## CeS (Fm-3m, Z = 4)
Experimental results
cell volume: 192.9 Å³

## HfV2 (Fd-3m, Z = 8, hydrogen-free compound)
Experimental results
cell volume: 400.3 Å³

## LiNb6Cl19 (Pmma, Z = 2, diffraction)
Experimental results
cell volume: 1225 Å³

## GdCu2In (MnCu2Al type, Fm-3m, 16 atoms per cell)
Experimental results
cell volume: 292.9 Å³

## EuGa2 (AlB2 type, P6/mmm, 3 atoms per cell)
Experimental results
cell volume: 73.9 Å³

## Eu3Zn2Cu2P4 (P-3m1, Z = 1, diffraction)
Experimental results
cell volume: 226.9 Å³

## BeH8SO8 (I-4c2, 72 atoms per cell, diffraction)
Experimental results
cell volume: 684.9 Å³

## Na2ZrSi4O11 (C2/c, Z = 4, diffraction)
Experimental results
cell volume: 920.4 Å³

## Sb (Fm-3m, 4 atoms per cell, diffraction)
Experimental results
cell volume: 97.97 Å³

## Ca2PtGe3 (P6/mmm, Z = 2)
Experimental results
cell volume: 261.6 Å³

## LaAlO3 (cubic perovskite, Pm-3m, 5 atoms per cell)
Experimental results
cell volume: 54.48 Å³

## H4C2O (P-1, Z = 8, 150 K, diffraction)
Experimental results
cell volume: 511.1 Å³

## Tl (hcp, P63/mmc, 2 atoms per cell, 298 K)
Experimental results
cell volume: 57.23 Å³

## CdAl2S4 (I-4, Z = 2)
Experimental results
cell volume: 318.4 Å³

## TiS2 (CdI2 type, P-3m1, 3 atoms per cell, single crystal, X-ray diffraction)
Experimental results
cell volume: 57.26 Å³

## LaCrGe3 (hexagonal perovskite, P63/mmc, Z = 2, 5 K, neutron powder diffraction)
Experimental results
cell volume: 189.6 Å³

## Sr3Ti2O7 (Ruddlesden-Popper n=2, I4/mmm, 24 atoms per cell)
Experimental results
cell volume: 308.7 Å³

## Ba2YCu3O7 (Pmmm, 13 atoms per cell, 295 K)
Experimental results
cell volume: 173 Å³

## CuH (P63mc, 4 atoms per cell, diffraction)
Experimental results
cell volume: 33.44 Å³

## CaMg(CO3)2 (dolomite, R-3, hexagonal axes, 30 atoms per cell, powder XRD)
Experimental results
cell volume: 320.9 Å³

## NbSi2 (CrSi2 type, P6222, Z = 3)
Experimental results
cell volume: 130 Å³

## KCSN (Pbcm, Z = 4, diffraction)
Experimental results
cell volume: 335 Å³

## C12H7Cl3 (P-1, 44 atoms per cell, 90 K, diffraction)
Experimental results
cell volume: 530.6 Å³

## Ca2ThSi8O20 (ekanite, I422, 62 atoms per cell, single crystal)
Experimental results
cell volume: 833.9 Å³

## KCl (Fm-3m, Z = 4, 300 K)
Experimental results
cell volume: 248.9 Å³

## Lu2In (P63/mmc, 6 atoms per cell, powder)
Experimental results
cell volume: 156.1 Å³

## Ta2C (β, hexagonal, P-3m1, 3 atoms per cell)
Experimental results
cell volume: 41.18 Å³

## SrP2H12CCl2O11 (Pna21, Z = 4, 120 K, diffraction)
Experimental results
cell volume: 1362 Å³

## YbAsO4 (zircon, I41/amd, 24 atoms per cell)
Experimental results
cell volume: 303.5 Å³

## Er (P63/mmc, 2 atoms per cell)
Experimental results
cell volume: 61.34 Å³

## Fe2O3 (α, hematite, R-3c, hexagonal axes, Z = 6)
Experimental results
cell volume: 301.9 Å³

## PrCu2Sn2 (CaBe2Ge2 type, P4/nmm, Z = 2)
Experimental results
cell volume: 205.9 Å³